Calculated properties

* Cmcm Gd3NbO7(100) on Cmcm Ta3N5(001): r²SCAN+rVV10 work of separation 2.31 J/m², shortest distance across 2.01 Å, interface dipole -2.50 eV
* As1 Ga2 In4 Sb5 (#156), neutral antimony-on-indium antisite defect (Sb_{In}) (site 1 of 4), pure-element reservoirs, 36-atom supercell: SOGGA (remark: doubtful: it includes the strain energy of another functional's geometry) formation energy 1.2 eV
* In1 Nb1 O4 (#65): HSE computed band gap 3.6 eV
* As1 Rh4 Sn3 Sr2 (#115): r²SCAN states at Fermi level with spin-orbit coupling 0.47 per eV per atom
* CaLaPt2Zn2 (P-3m1): MACE-MPA-0 (machine-learned potential) elastic constant C44 25.26 GPa, Poisson's ratio (Hill average) 0.350, longitudinal speed of sound in a polycrystal 3.160 km/s, transverse speed of sound in a polycrystal 1.517 km/s, elastic Debye temperature 181.2 K
* Ni1 Pt1 (#166): WC magnetic moment 0.5 μB/atom [expt.: Ni0.5Pt0.5 (alloy, Fm-3m): saturation moment per atom 0.22 μB (average moment per atom)]
* AuCo2Sn2 (Pmma): GGA-PBEsol formation energy -0.1 eV/atom
* P14 Sn1 Zn1 (#62): r²SCAN hydrostatic bulk modulus 22.6 GPa
* Ni3 Pt1 Se8 (#166): r²SCAN+rVV10 bulk modulus 47 GPa
* TiO2-II (Pbcn), C on O's site: r²SCAN with HSE06 band edges (remark: further charges may be stable) zero phonon line (hole capture at charge -2) 2.66 eV, relaxation energy (hole capture at charge -2) 0.78 eV, mean phonon energy (hole capture at charge -2) 62 meV, lower bound on the Huang Rhys factor (hole capture at charge -2) 12.6, classical barrier to nonradiative capture (hole capture at charge -2) 1.13 eV, emission peak if radiative (hole capture at charge -2) 1.88 eV
* Co2 Ir1 Nb2 (#127): r²SCAN quadrupole coupling size (Co) 32.4 MHz, highest NQR line (Co) 6.94 MHz
* As2 Cu1 In3 Te2 (#115): r²SCAN+rVV10 bulk over shear modulus 2.26, longitudinal sound speed 3.90 km/s, transverse sound speed 2.06 km/s, mean sound speed 2.30 km/s, Debye temperature 223 K, minimum lattice thermal conductivity 0.47 W/(m K)
* Pt1 Ru2 Ta1 (#123): r²SCAN field gradient's asymmetry (Ta) 0.00
* Ba1 Ge3 O9 Sr2 (#2): r²SCAN formation energy -2.5 eV/atom
* CrSnO4 (P21/c), at 600 K: r²SCAN+U cubic forces at classical thermal displacements percent of harmonic 19, four phonon percent of heat carrying phonons scattering 6, tunnelling percent of conductivity 8
* Cu1 O4 S1 (#62): MACE-MPA-0 (a learned potential that was trained on PBE), at its own relaxed structure and not DFT's volume 12 Å³/atom [expt.: volume 11.36 Å³/atom (diffraction)]
* Gd2 Mg2 O5 (#166): r²SCAN formation energy -3.2 eV/atom
* Al1 As3 Rb6 (#11): r²SCAN+rVV10 shifted to the HSE06 gap refractive index at long wavelengths 2.49, electronic permittivity 6.21, refractive index at 589 nm 3.00, birefringence at long wavelengths 0.323, birefringence at 589 nm 0.502, onset of direct absorption at 1 per μm 1.40 eV
* TiFeNiAl (F-43m), +4.5% biaxial strain in the (001) plane: GGA-PBEsol lowest optical phonon at the zone centre (negative if imaginary) 186.5 cm⁻¹
* cubic Rb2O(100) grown on monoclinic AlGa3N4(010) [wurtzite (11-20)]: r²SCAN+rVV10 work of separation 0.33 J/m², shortest distance across 3.02 Å, interface dipole -1.89 eV
* Ba3 Mo1 O9 Y2 (#71): r²SCAN mean Bader basin volume (Ba) 23.7 Å³, mean Bader basin volume (Y) 11.8 Å³, mean Bader basin volume (Mo) 8.4 Å³, mean Bader basin volume (O) 14.4 Å³
* Co1 In2 Pd1 (#225): r²SCAN lowest optical phonon at the zone centre (negative if imaginary) 124.8 cm⁻¹
* Be1 Na2 S4 Si1 (#82): HSE computed least direct gap 4.86 eV, computed band gap with spin-orbit coupling 4.86 eV
* ZrOsP (P-62m): r²SCAN unscreened plasma energy of free electrons 3.08 eV, least unscreened plasma energy over polarisations 2.16 eV, lowest plasmon 21.41 eV, sunlight absorbed by an opaque piece 48 %, daylight through a 10 nm film 21 %, width of hyperbolic range 0.00 eV